Task: estimate the DFT-r2SCAN result for CuAl (C2/m).
Answer: mean Bader basin volume (Cu) 16.6 Å³ and mean Bader basin volume (Al) 9.6 Å³

Q: What does DFT-HSE06 give for Sb on Ge's site next to a vacancy of Ge in rutile GeO2 (P42/mnm) (remark: the host may rearrange around Sb_Ge–v_Ge(+1))?
A: The net spin moment (charge +1) is 0 μB.

Task: estimate the r2SCAN+rVV10 result for orthorhombic BaCuLaSe2Te (Cmcm, orthorhombic).
Answer: mean Bader charge (Ba) 1.45 e, mean Bader charge (La) 1.79 e, mean Bader charge (Cu) 0.22 e, mean Bader charge (Te) -1.06 e and mean Bader charge (Se) -1.20 e

Task: estimate the r2SCAN+U result for tetragonal FeAlO4 (iron aluminum oxide) (I41md, tetragonal).
Answer: density 4.50 g/cm³

Task: estimate the r2SCAN+SOC result for VRuAs (F-43m) (remark: The undoped crystal's own electrons and holes change the coefficient by 10 μV/K or more up to 10¹⁹ per cm³ at 600 K and up to 10²⁰ at 900 K, and the second set's often at heavier doping and lower temperature too. Those values, of which some even have their sign reversed, hang on the gap, and on giving electrons and holes the same relaxation time. r2SCAN usually makes a gap too narrow. HSE06 gives these bands a gap of 1.08 eV).
Answer: undoped Seebeck coefficient with scattering by density of states (300 K) -558 μV/K, undoped Seebeck coefficient with scattering by density of states (600 K) -291 μV/K and undoped Seebeck coefficient with scattering by density of states (900 K) -177 μV/K

Q: What does DFT-r2SCAN give for hexagonal intermetallic Ti2Sn (P63/mmc, hexagonal)?
A: The mean Bader charge (Ti) is 0.79 e and the mean Bader charge (Sn) is -1.58 e.

Q: What does DFT-PBEsol give for orthorhombic Lu2AlSi2 (lutetium aluminum silicide) (Immm, orthorhombic)?
A: The volume is 18.5 Å³ per atom.
Measurements on it find a volume of 19.07 Å³/atom (diffraction).

Q: What does DFT-HSE06 give for Cr_As in orthorhombic AgAsO4Sr (Cmcm, orthorhombic)?
A: The transition level above valence band (+1/0) is 1.38 eV, the transition level below conduction band (+1/0) is 1.75 eV, the transition level above valence band (0/-1) is 2.43 eV and the transition level below conduction band (0/-1) is 0.70 eV.

Q: What does DFT-r2SCAN give for the (12-32) surface of Ni6ZnGa8 (R-3) (no spin)?
A: The surface energy is 1.57 J/m².

Task: estimate the DFT-r2SCAN result for trigonal Fr2PdC2 (francium palladium carbide) (P-3m1, trigonal).
Answer: energy above hull 45 meV/atom, density 6.21 g/cm³ and formation energy with spin-orbit coupling -0.001 eV/atom

Q: What does r2SCAN+U and HSE06 give for monoclinic CaCrLaO6Sn (Pc, monoclinic) (remark: signs depend on the cell's orientation)?
A: The piezoelectric stress coefficient (e31) is 0.05 C/m², the piezoelectric stress coefficient (e32) is 0.01 C/m², the piezoelectric stress coefficient (e33) is 0.02 C/m² and the piezoelectric stress coefficient (e35) is 0.11 C/m².

Q: What does DFT-r2SCAN give for Cu2MgSi4O12 (P-1)?
A: The hole mass (at 2° from a) is 8.2 m_e, the hole mass (at 8° from c) is 16 m_e and the hole mass (at 3° from the normal to the ac plane) is 20 m_e.

Q: What does r2SCAN+U give for orthorhombic ZnCo2MnO4 (zinc cobalt manganese oxide) (Pmc21, orthorhombic)?
A: The density is 5.13 g/cm³ and the energy above competing phases is 17 meV/atom.

Q: What does r2SCAN+rVV10 give for AuAsS (Pca21)?
A: The bulk modulus is 47 GPa.

Task: estimate the DFT-r2SCAN result for cubic intermetallic TiV2W (Fm-3m, cubic).
Answer: permittivity at 633 nm (ε1) 3.8 and permittivity at 633 nm (ε2) 19

Q: What does DFT-HSE06 give for P on Al's site in amorphous AlN (mean over sites) (remark: this method missed its lab check in oxides; a learned potential made the glass)?
A: The vertical level above valence band (charge +1 to +2) is 0.01 eV, the vertical level below conduction band (charge +1 to +2) is 3.53 eV, the vertical level above valence band (charge +1 to 0) is 2.74 eV, the vertical level below conduction band (charge +1 to 0) is 0.78 eV, the vertical level above valence band (charge 0 to +1) is 0.20 eV and the vertical level below conduction band (charge 0 to +1) is 3.34 eV.